Crystal  Symmetry  Theory  Result  experimental value
hexagonal NiTi6S2  P-62m, No. 189  RPA@r²SCAN  E_form -0.83 eV/atom  -
chalcopyrite AlCuSe2  I-42d, No. 122  r²SCAN0  atomic volume 21.6 Å³/atom  volume 21.54 Å³/atom (diffraction)
tetragonal PdY2BaO5  P4/mbm, No. 127  r2SCAN meta-GGA  electron effective mass m* 3.90 mₑ  -
triclinic Sn2Ag14Te9  P-1, No. 2  r²SCAN with spin–orbit coupling  spin splitting ΔE_VB 0.00 meV; VB spin-splitting coefficient α 0.00 eV Å; magnitude of the conduction-band spin splitting 0.00 meV; spin-splitting coefficient α for conduction electrons 0.00 eV Å  -
orthorhombic AlCaPO  Pmc21, No. 26  r2SCAN meta-GGA  n_a 2.314; refractive index n_b (E ∥ b) 2.184; refractive index for light polarized along the c axis 2.193  -
orthorhombic Pt5Sr2Ge4  Fmmm, No. 69  r2SCAN meta-GGA  N(E_F) 0.46 per eV per atom  -
monoclinic Zn6Au2Ag  C2/m, No. 12  r2SCAN meta-GGA  V_zz at the Ag nucleus -3.32 ×10²¹ V/m²  -
zinc blende MgS  -  HSE06+D3  theoretical VBM–CBM gap 4.73 eV  -